First-principles data

Co4ZrSi2 in P4_2/mnm, tetragonal; r2SCAN; B_0 179 GPa
CsH2PO4 in P2_1/m, monoclinic; rev-vdW-DF2; B_0 25 GPa
CuCoTi4 in P4/mmm, tetragonal; r2SCAN; B_0 138 GPa
VHfCN in Pmn2_1, orthorhombic; PET-MAD-S 1.6 (machine-learned potential); B_0 240 GPa
CaCuO2 in P4/mmm; r2SCAN; B_0 138 GPa [experiment: bulk modulus 96 GPa]
Nb5K2O8 in P4/mmm, tetragonal; r2SCAN; B_0 120 GPa
SnPt2TiCa in I-4m2, tetragonal; HISS; B_0 121 GPa
Ga2LuN3 in Imm2, orthorhombic; PBEsol; B_0 160 GPa
Ga5Fe2Y4 in P2/m, monoclinic; r2SCAN; B_0 72 GPa
ordered In0.8Al0.2P in I-4m2, tetragonal; PBEsol; B_0 71 GPa
Cd2Tl6Br3Cl7 in Pm, monoclinic; r2SCAN+rVV10; B_0 25 GPa
Pb2K4S2TeSe in Pm, monoclinic; PET-OMAD-S (machine-learned potential); B_0 12 GPa